Calculated properties

MACE-MPA-0 (machine-learned potential) predicts that rhombohedral AlLaO₃ (R3̄c) has an atomic volume of 11.2 Å³ per atom. When it is measured, the volume is 11.05 Å³/atom (diffraction).
HSE06 predicts that Ag₂GeLaSn (I4mm) has an atomic volume of 22.8 Å³ per atom.
PET-OMat-S (machine-learned potential) predicts that As₂Fe₂SeTe (P1̄) has an atomic volume of 17.1 Å³ per atom.
r2SCAN+D3(BJ) predicts that W2MoSe6 (P-6m2) (-1.5% biaxial strain in the (0001) plane) has an atomic volume of 20.6 Å³ per atom.